Computed values

Compound & Space group & Case & Functional & Result & experimental value \\
\hline
CuLa₂CsSe₄ & Cmcm & - & r²SCAN & calculated energy gap 1.2 eV & - \\
TlYSe2 & I4/mcm & - & PET-OMAD-S (machine-learned potential) & min. optical phonon freq. at Γ (imag. as negative) 24.32 cm⁻¹ & - \\
MnSe₂H₂ & Fdd2 & - & r2SCAN+rVV10 & maximum altermagnetic spin splitting 0.12 eV; average AM spin splitting 0.029 eV; energy of the lowest non-altermagnetic order relative to the lowest altermagnetic order 36.2 meV per magnetic atom & - \\
CoSrO₂ & I4̄2d & - & r2SCAN+U & calculated density 5.26 g/cc & - \\
BaIBr & R3m & - & r2SCAN+rVV10 & calculated density 4.27 g/cc; signed distance to the hull of all other phases (positive above) 270 meV/atom; cohesion energy 3.82 eV per atom & BaIBr (Pnma): density 5.2 g/cm³ (single crystal, Eu-doped) \\
Au₃Pd₃Sb₂ & R3̄m & - & GGA-PBE & N(E) within ~0.2 eV of E_F 0.356 states/eV per atom & - \\
KSi2BO6 & P1 & - & r²SCAN & E_form -2.8 eV per atom & - \\
CrCoAgF₇ & Cc & - & r2SCAN+rVV10 & net spin moment 0.0 μB/atom & - \\
HfGa2-type Al₂Ti & - & - & r²SCAN & calculated density 3.59 g/cc; signed distance to the hull of all other phases (positive above) -20 meV/atom; cohesion energy 4.43 eV per atom; density of states at the Fermi level 0.33 per eV per atom & density 3.512 g/cm³ (X-ray density) \\
Ba2AuBi6 & Fm-3m & - & r²SCAN & V/N 34 Å^3/atom & - \\
CaB₄O₇ & C2 & - & r²SCAN & calculated density 3.33 g/cc; cohesion energy 6.68 eV per atom & - \\
Cu₂AgIr & P3m1 & - & PET-OMAD-S (machine-learned potential) & incompressibility 183 GPa & - \\
TcZr₃Hf₃Sb₂ & P6̄2m & - & GGA-PBEsol & V/N 21 Å^3/atom & - \\
MoVO₄F₂ & P2₁/m & - & r2SCAN+rVV10 & E_form -2.5 eV per atom & - \\
beta-AgI & - & - & r2SCAN+rVV10 & V/N 35 Å^3/atom & volume 34.03 Å³/atom (diffraction) \\
zinc-blende ZnS & F-43m & +1.5% uniaxial strain along [001] & Stillinger-Weber (force field) & V/N 20 Å^3/atom & unstrained ZnS (F-43m): volume 19.09 Å³/atom (diffraction) \\
AuRh₃Mg₄ & Im3̄m & - & PET-OMAD-S (machine-learned potential) & isotropic aggregate V_S 2.524 km s⁻¹; Debye temperature Θ_D from the average sound velocity 339.8 K & - \\
Hf2FeH2 & I4/mmm & - & r²SCAN & current spin polarization (I_maj − I_min)/(I_maj + I_min) 0.0 %; minimum plasma frequency over all directions 1.84 eV; ω_p (maximum over directions) 4.31 eV; ρλ product 16.4 10⁻¹⁶ Ω m²; (ρλ)_min (best transport axis) 12.3 10⁻¹⁶ Ω m²; resistivity–mean free path product along the least favorable axis 50.4 10⁻¹⁶ Ω m² & - \\
CoCr3O6 & R-3 & - & r2SCAN+U & V/N 9 Å^3/atom & - \\
WVSi₄ & P4/mmm & - & r²SCAN & incompressibility 210 GPa & - \\
Fe₂Ba₂O₅ & C2/m & - & r2SCAN+U & E_form -2.3 eV per atom & - \\
InGaN2 & R3m & -1.5% uniaxial strain along [0001] & GGA-PBEsol & C33 318.8 GPa; C44 59.75 GPa; strain energy per atom 2.795 meV/atom; uniaxial stress (tension positive) -4.268 GPa; polycrystalline Poisson's ratio ν (Hill average) 0.313; longitudinal wave velocity of the polycrystalline aggregate 6.172 km s⁻¹ & - \\
ikunolite (Bi₄S₃) & - & - & r2SCAN+rVV10 & calculated density 7.76 g/cc; signed distance to the hull of all other phases (positive above) 42 meV/atom; cohesion energy 3.06 eV per atom; density of states at the Fermi level 0.12 per eV per atom & density 7.97 g/cm³ (ikunolite) \\
hcp La & P63/mmc & -2.25% biaxial strain in the (10-10) plane & PBEsol+SOC & N(E) within ~0.2 eV of E_F 1.823 states/eV per atom & - \\